Computed values

At the DD-r²SCANH level, CaMgO2 (calcium magnesium oxide) (R-3m) shows a calculated band gap of 7.69 eV. At the r2SCAN level, AlB2-type tantalum diboride shows a calculated band gap of 0.00 eV. Experiment gives it a band gap of 0 eV (metallic, no gap). According to HSE06, BaMg2P2 (I4/mmm) has a calculated band gap of 1.31 eV. At the r2SCAN level, beta-lithium nitride shows a calculated band gap of 1.74 eV. As measured, Li3N (hexagonal alpha-Li3N, P6/mmm) has a band gap of 2.18 eV (single crystal, optical measurement).